Calculated properties

Formula	Symmetry	Case	Theory	Volume [Å³ per atom]	lab value
CdI2-type vanadium dibromide	-	-	r²SCAN	27	-
tetragonal LuTiN2	P4/mmm, No. 123	-	GGA-PBE	12	-
tetragonal ZrVAs	I4/mmm, No. 139	-	r²SCAN	17	-
2H-carborundum	-	+3% isotropic strain within the (0001) plane	EDIP (force field)	11	unstrained SiC (P63mc): volume = 10.34 Å³/atom (diffraction)
tetragonal iridium dioxide (IrO2)	P42/mnm, No. 136	-1.2% isotropic strain within the (001) plane	GGA-PBEsol	10	unstrained IrO2 (P42/mnm): volume = 10.68 Å³/atom (diffraction)
tetragonal YNb2Si2	P4/mbm, No. 127	-	r²SCAN	18	-
B2 RuGa	Pm-3m	-	GGA-PBE	14	volume = 13.64 Å³/atom (diffraction)
TlYO2	P63/mmc	-	HSE	17	-
Cs2PtXe2	I-42d	-	r2SCAN+rVV10	55	-
titanium mononitride (TiN)	-	-	r²SCAN	10	volume = 9.49 Å³/atom (diffraction)
trigonal Pb2GeTeSe2	P3m1, No. 156	-	r2SCAN+rVV10	28	-
LiIn2SbO6	Pmn21	-	r2SCAN+rVV10	12	-